Simulation summary

1. Cd2 Te3 Zn1 [I4̄m2, no. 119]: DFT-PBEsol minimum optical phonon frequency ω_min at the Γ point (imaginary modes negative) 37.26 cm-1, αV/3 (300 K) 6.259 ppm/°C, Grüneisen parameter at 300 K 0.657, CP(T = 300 K) 146.10 J/(mol K), entropy at 298.15 K 272.52 J/(mol K)
2. hcp Hf [P63/mmc]: DFT-PBEsol minimum optical phonon frequency ω_min at the Γ point (imaginary modes negative) 79.74 cm-1, αV/3 (300 K) 6.415 ppm/°C, Grüneisen parameter at 300 K 1.149, CP(T = 300 K) 25.18 J/(mol K), entropy at 298.15 K 44.94 J/(mol K); vs measured: linear thermal expansion coefficient = 5.9 10⁻⁶/K (polycrystal, 298 K, CRC Handbook value), Grüneisen parameter = 1, heat capacity = 26.2 J/(mol K) (hcp, 298 K), standard entropy = 10.41 cal/(mol K) (hexagonal, 298 K)